As measured, WC (P-6m2) has a volume of 10.32 Å³/atom (diffraction). Calculations on hexagonal tungsten carbide in P-6m2, hexagonal with SevenNet-0 (machine-learned potential) yield a volume per atom of 11 A^3/atom. Calculations on rhombohedral AlOs5Zr4 in R-3m, rhombohedral with DFT (PBE) yield a volume per atom of 17 A^3/atom. With Boltzmann equation in PBEsol, we obtain for sulvanite Cu3NbSe4 in P-43m (temperature: 300) a PBEsol mean lattice thermal conductivity κ_L at 300 K of 6.00 W/m-K. Calculations on an ultrathin sheet of trigonal GaInSeTe in P3m1, trigonal (3-layer stack) with DFT-LDA yield a cleavage energy of 0.3 J m-2. With r2SCAN meta-GGA, we obtain for HoAu3 in Pmmn a D_calc of 16.12 g/cm^3, a ΔE vs. competing phases of -23 meV per atom and a DOS(E_F) of 0.31 per eV per atom. In the lab, RhTe2 (Pa-3) shows a density of 8.89 g/cm³ (pyrite, polycrystal, X-ray density from lattice parameter). Calculations on pyrite-type rhodium ditelluride with DFT (PBE) yield a D_calc of 8.55 g/cm^3, a ΔE vs. competing phases of 26 meV per atom, a cohesive energy of 3.91 eV per atom and a DOS(E_F) of 0.71 per eV per atom. With DFT (PBE), we obtain for hexagonal AgMgTm in P-62m, hexagonal (remark: 4f moments left out) a magnetic moment per atom of 0.0 Bohr magnetons per atom. Calculations on orthorhombic PRuV in Pnma, orthorhombic with r2SCAN meta-GGA yield a magnetic moment per atom of 0.0 Bohr magnetons per atom. With AM05, we obtain for tetragonal BiNaTe2 in I41/amd, tetragonal an electron effective mass of 0.06 m_0. Calculations on rhombohedral KO8P2Sb in R-3, rhombohedral with r2SCAN meta-GGA yield a magnetic moment per atom of 0.0 Bohr magnetons per atom. Calculations on tetragonal ordered Cs0.2Li0.8Cl in I-4, tetragonal with r2SCAN+rVV10 yield a magnetic moment per atom of 0.0 Bohr magnetons per atom. Calculations on wurtzite gallium phosphide in P63mc, hexagonal with r2SCAN+rVV10 yield a magnetic moment per atom of 0.0 Bohr magnetons per atom.